First-principles data

PBEsol run on ScAgCr2O8 (space group I-4m2) finished: directional harmonic mean hole mass ⟨1/mh*⟩⁻¹ = 2.110 m_e, Hill shear modulus = 29.68 GPa, VRH-averaged elastic modulus E = 81.81 GPa, elastic stiffness constant C11 = 177.0 GPa, elastic stiffness constant C12 = 48.66 GPa
HSE06 run on BaCu2GeS4 (space group P3121), F on S's site, site 6c at 0.05 0.53 0.05 finished: charge-state transition level (+/-) referenced to the VBM = 1.39 eV, charge-state transition level (+/-) under the CBM = 1.00 eV
r²SCAN run on Y2Ag2Se3S (space group Cm) finished: static dielectric constant κ = 17.2
r²SCAN run on Rh2FeSb (space group I4/mmm), (101) surface, ending in Sb over Rh finished: vacuum work function = 4.65 eV
PET-OMAD-S (machine-learned potential) run on HfPb2GeO8 (space group Cmmm) finished: minimum optical phonon frequency ω_min at the Γ point (imaginary modes negative) = 56.10 cm⁻¹, κl,avg (300 K) = 6.799 W m-1 K-1, isotopically pure lattice thermal conductivity κ_pure at 300 K, averaged over x, y and z = 6.824 W m-1 K-1
HSE06 with spin–orbit coupling run on BaHCl (space group P4/nmm), holes finished: S (600 K, doping 1e+18 cm⁻³) = 756 uV/K, S (600 K, doping 1e+19 cm⁻³) = 558 uV/K, S (600 K, doping 1e+20 cm⁻³) = 361 uV/K, S (600 K, doping 1e+21 cm⁻³) = 173 uV/K
r2SCAN shifted to the HSE06 gap run on Cu4CdZnSn2S8 (space group P-42m) finished: calculated excess of the optical onset over the energy gap = 0.02 eV, photon energy at which the direct absorption coefficient reaches 10 μm⁻¹ = 2.13 eV, direct contribution to the absorption coefficient at 589 nm = 9.5 per μm, ideal solar cell efficiency for a 0.5 μm thick absorber with direct absorption only = 32.5 %
rev-vdW-DF2 run on WMoSi2C4 (space group P3m1) (remark: doubtful: it includes the strain energy of another functional's geometry) finished: enthalpy of formation = 0.17 eV/atom
r²SCAN run on elpasolite K2NaCuF6 finished: modulus of elasticity in shear = 30.8 GPa, Young's modulus = 77.2 GPa, Poisson coefficient = 0.25, crystallographic density Dx = 3.37 g/cc, hydrostatic bulk modulus = 52.3 GPa, A^U = 0.34
r2SCAN+rVV10 run on K2ReS4 (space group P2_1/m) finished: Fermi-level density of states g(EF) in the presence of SOC = 0.41 per eV per atom
r2SCAN+rVV10 with HSE06 band edges run on InAsS4 (space group I-4), As on In's site finished: charge-state transition level (2+/+) referenced to the VBM = 0.78 eV, charge-state transition level (2+/+) under the CBM = 2.15 eV, charge-state transition level (+/0) referenced to the VBM = 0.86 eV, charge-state transition level (+/0) under the CBM = 2.08 eV, charge-state transition level (0/-) referenced to the VBM = 2.39 eV, charge-state transition level (0/-) under the CBM = 0.54 eV
HSE06 with spin–orbit coupling run on hexagonal BiPO4 (space group P3121), electrons finished: (S²σ/τ)_max at T = 300 K = 9.2 ×10¹⁰ W/(m K² s), (S²σ/τ)_max at T = 600 K = 14 ×10¹⁰ W/(m K² s), (S²σ/τ)_max at T = 900 K = 17 ×10¹⁰ W/(m K² s)
r²SCAN run on non-crystalline W-B-N (20 at.% B and 20 at.% N, balance W) (remark: a learned potential made the glass; this method failed its lab check) finished: total thermal conductivity κ_tot at T = 300 K = 4.17 W m-1 K-1, electronic thermal conductivity κe at T = 300 K = 3.64 W m-1 K-1, lattice component of the thermal conductivity at 300 K = 0.52 W m-1 K-1
r2SCAN+D4 run on Te2SeO7 (space group Pmn2_1) finished: enthalpy of formation = -0.93 eV/atom
r²SCAN run on Ni2W2Si3Ge (space group P4mm) finished: crystallographic density Dx = 10.28 g/cc, average nearest-neighbor distance = 2.529 angstrom, a-axis length = 3.042 angstrom, c = 11.20 angstrom, mean bond length between the W site and its 14 nearest neighbours = 2.782 angstrom
r2SCAN+rVV10 run on P4132 Mo3Al2C(110) on Fd-3m Lu2Ti2O7(110) (remark: this method failed a lab check: work of separation) finished: work of separation per unit area = 1.70 J/m^2
r2SCAN+rVV10 run on YSc2In3Se6 (space group C2/m), (001) slab, top layer a half-occupied layer of In, then 3 Se finished: specific surface energy = 0.24 J/m^2
HSE06 run on Rb2SrCaAsP (space group Pm), ε_[100] = -1.5%, uniaxial finished: maximum first-shell bond length around arsenic = 3.398 angstrom, mean strain normal to the load axis = 0.490 %
r2SCAN+rVV10 run on TaB2(10-11) [P6/mmm]/SrAgP(10-12) [P6_3/mmc] (remark: this method failed a lab check: work of separation) finished: work of separation per unit area = 1.78 J/m^2
HSE06 run on KCuTe (space group P63/mmc), (11-20) surface, 6.6 Å film finished: surface ionisation energy = 4.87 eV
r2SCAN+rVV10 shifted to the HSE06 gap run on Sb2SiTe4 (space group R-3m) finished: calculated excess of the optical onset over the energy gap = 0.10 eV, photon energy at which the direct absorption coefficient reaches 10 μm⁻¹ = 0.92 eV, direct contribution to the absorption coefficient at 589 nm = 100 per μm, ideal solar cell efficiency for a 0.5 μm thick absorber with direct absorption only = 8.9 %
HSE06 run on Pt8AgAu (space group P2/m) finished: calculated bandgap = 0.00 eV
r²SCAN run on Ti4Co5Zn (space group P4/mmm) finished: modulus of elasticity in shear = 91.3 GPa, Young's modulus = 230 GPa, Poisson coefficient = 0.26, crystallographic density Dx = 7.06 g/cc, hydrostatic bulk modulus = 157 GPa, A^U = 0.07
HSE06 run on stannic sulfite (space group P2_1/c) finished: clamped-ion dielectric permittivity ε(∞) = 2.93, index of refraction = 1.71, birefringence magnitude = 0.112, below-gap reflectance = 0.069, αel = 12.0 Å³ per formula unit
strained cells' stresses (r2SCAN) run on stannite Cu2HgSiTe4, temperature: 900, bands: hse06, carriers: electrons, doping: 19 finished: longitudinal elastic constant supplied to AMSET = 86 GPa
PBEsol run on Y3MnAl3SiGe (space group P-6), moments aligned ferromagnetically finished: enthalpy of formation = -0.66 eV/atom
r²SCAN run on bismuth sesquioxide (space group P-42_1c), biaxially strained by +1% in the (001) plane finished: volume per atom = 17.6 Å³ per atom [experiment: unstrained Bi2O3 (P-421c): volume 16.91 Å³/atom (diffraction)]
PBEsol run on TaTiV2N4 (space group Pmm2) finished: average DOS within approximately ±0.2 eV of the Fermi level = 0.548 states/eV per atom, Hill shear modulus = 226.5 GPa, VRH-averaged elastic modulus E = 553.0 GPa, ν_VRH = 0.221, longitudinal sound speed in the polycrystalline material = 8.540 km/s, isotropic aggregate VS = 5.113 km/s
r2SCAN+U run on MnSnTeO6 (space group P321), at T = 600 K finished: κph ∥ a = 4.0 W m-1 K-1, κ_lat (b axis) = 4.0 W m-1 K-1, phonon thermal conductivity parallel to c = 3.6 W m-1 K-1
HSE06 run on InGa2Al3As6 (space group C222) finished: calculated bandgap = 1.79 eV
PBEsol+DMFT run on rutile ruthenia finished: largest long-lived d-shell local moment in the paramagnetic state = 0.668 Bohr magnetons, largest equal-time local magnetic moment of any d shell = 1.668 Bohr magnetons, quasiparticle mass enhancement 1/Z = 1.675
r²SCAN run on AgLaO2 (space group P6_3/mmc) finished: minimum optical phonon frequency ω_min at the Γ point (imaginary modes negative) = -49.23 cm⁻¹, average electronic part of the relative permittivity = 5.183, direction-averaged n(0) = 2.277, birefringence n∥ − n⊥ relative to the optic axis = -0.104